We ran r2SCAN+rVV10 with HSE06 band edges on Pnma TlAgTe(001) on F-43m InP(111)B and found that its valence offset (film less substrate) is 0.00649 eV and its conduction offset (film less substrate) is -0.496 eV.
When Sc8Ni2Ru (C2/m) is calculated with r²SCAN, the mean Bader charge (Sc) is 1.23 e, the mean Bader charge (Ni) is -3.02 e and the mean Bader charge (Ru) is -3.80 e.
We ran r²SCAN on YFeRh₄Ga₂(001) surface (P4/mmm) (outermost layer half a layer of YGa, subsurface 2 Rh) and found that its tensile surface stress averaged over directions is 1.7 N/m.
When Cs₂LiAsI₆ (Fm3̄m) is calculated with HSE06, the calculated band gap is 2.13 eV.
When Ga₅AlN₄As₂ (P3m1) is calculated with PBEsol, the density of states within about 0.4 eV of the Fermi level is 0.234 states/eV per atom.
When Ba₂MgMoO₆ (Fm3̄m) is calculated with EV93, the mean electron mass is 1.18 m_e.
When VMo₄Si₃ (I4/mcm) is calculated with r²SCAN, the bulk modulus is 250 GPa.
We ran r2SCAN+rVV10 on C12H7CuN6O2 (P21) and found that its shear modulus is 6.8 GPa, its Young's modulus is 18.0 GPa, its Poisson ratio is 0.32, its density is 1.73 g/cm³, its hydrostatic bulk modulus is 15.9 GPa and its universal anisotropy index is 3.2.
We ran HSE06 on CuTaO₃ (R3̄) and found that its calculated band gap is 2.98 eV. Experiment gives CuTaO3 (R-3c) a band gap of 2.23 eV (powder, diffuse reflectance).
When Y₆Pt₅Ag (Immm) is calculated with r²SCAN, the absorption of a small sphere in water (400 to 700 nm) is 29 μm²/μm³ and the absorption of a small sphere in water (700 to 1350 nm) is 8.2 μm²/μm³.
We ran r2SCAN with HSE06 band edges on Mg on Sc's site in Sc2TeO6 (P42/mnm) (remark: further charges may be stable) and found that its transition level above valence band (0/-1) is 0.81 eV and its transition level below conduction band (0/-1) is 3.54 eV.
We ran r²SCAN on Pd₇Pt₃ (C2/m) and found that its bulk modulus is 206 GPa.
When YPd2Si2 (I4/mmm) is calculated with r2SCAN, with independent particles, the film's extinction coefficient k at 248 nm is 1.67 and the film's refractive index n at 248 nm is 2.08.
We ran r2SCAN with HSE06 band edges on Si on N's site in w-BN (P63mc) (remark: further charges may be stable) and found that its unpaired electrons (charge +1) is 2, its unpaired electrons (charge 0) is 1 and its unpaired electrons (charge -1) is 0.00.
When La₆Mg₂CoRu (Fm3̄m) is calculated with r²SCAN, the field gradient Vzz (La) is 10.9 ×10²¹ V/m², the field gradient's asymmetry (La) is 0.00, the quadrupole coupling size (La) is 54.2 MHz, the highest NQR line (La) is 11.6 MHz and the field gradient Vzz (Mg) is 0.00 ×10²¹ V/m².
When VNi₁₄As (P4/mmm) is calculated with r²SCAN, the magnetisation is 0.40 T.
We ran HSE06 on Ta₂Mo (Fmmm) (remark: doubtful: it includes the strain energy of another functional's geometry) and found that its energy of formation is -0.08 eV/atom.
When Rb₂LiCaBr₅ (Cmc2₁) is calculated with HSE06, the calculated band gap is 5.59 eV.
When Y₂Sc₄Ge₃O₂(001) surface (I4/mmm) (outermost layer Y, subsurface Ge) is calculated with r²SCAN, the work function is 2.68 eV.
We ran MACE-MPA-0 (machine-learned potential) on HfZrNi₂Si₄ (P4mm) and found that its shear modulus (Hill average) is 89.24 GPa, its Young's modulus (Hill average) is 219.4 GPa, its elastic constant C11 is 243.6 GPa, its elastic constant C12 is 94.87 GPa, its elastic constant C13 is 100.7 GPa and its elastic constant C33 is 159.2 GPa.
We ran r2SCAN+rVV10 with HSE06 band edges on C49 ZrSi₂(001) on cubic Cu₃NbS₄(110) (remark: this method failed a lab check: a barrier's change between two metals on one substrate) and found that its electron barrier is 1.10 eV and its hole barrier is 1.47 eV.
We ran r²SCAN on V5Ga2Si (I4/mcm) and found that its log moment slope with log volume is 5.09 and its hydrostatic bulk modulus is 143 GPa.
We ran r2SCAN+rVV10 on AcSI (R3̄m) (T/K = 300) and found that its lattice thermal conductivity (a) is 3.9 W/(m K), its lattice thermal conductivity (b) is 3.9 W/(m K) and its lattice thermal conductivity (c) is 0.75 W/(m K).
When Ni₆GeSb (P4/mmm) is calculated with r²SCAN, the reflectance (450 nm) is 53 %, the reflectance (550 nm) is 63 %, the reflectance (633 nm) is 68 % and the reflectance (650 nm) is 69 %.
When NaIn₂CrF₆ (Fm3̄m) is calculated with r2SCAN+U, the site moments (Cr) is 2.41 μB.
When L12 FePd3 (Pm-3m) (+4.5% biaxial strain in the (110) plane) is calculated with MEAM (force field) (remark: without LO-TO splitting), the top optical phonon is 210 cm-1.
We ran phonons at Γ and the response to a field (r2SCAN) on Ca₇Si₂Bi₂ (R3̄m) (temperature: 900, bands: hse06, carriers: holes, doping: 19) and found that its static permittivity, as AMSET was given it is 15.2 and its polar phonon's effective energy is 27 meV.
We ran r²SCAN on ordered BaIn₀.₅Ga₁.₅ (Cm) and found that its colour CIELAB (L*) is 81, its colour CIELAB (a*) is 0.00, its colour CIELAB (b*) is -2 and its colour CIELAB (C*) is 2.
We ran rev-vdW-DF2 on MgLaScIn (F4̄3m) and found that its density of states within about 0.2 eV of the Fermi level is 0.824 states/eV per atom and its mean Fermi velocity is 2.590 10⁵ m/s.
When AuZn₁₁In (C2/m) is calculated with r²SCAN, the nearest neighbours (Zn–Zn) is 2.50 Å, the nearest neighbours (Au–Zn) is 2.55 Å and the nearest neighbours (Zn–In) is 3.17 Å.
We ran MS2 on ZrWNbC₃ (P3m1) and found that its calculated band gap is 0.00 eV.
We ran r²SCAN on Ta6VW (I4/mmm) and found that its states at Fermi level with spin-orbit coupling is 0.91 per eV per atom and its cohesive energy with spin-orbit coupling is 7.20 eV/atom.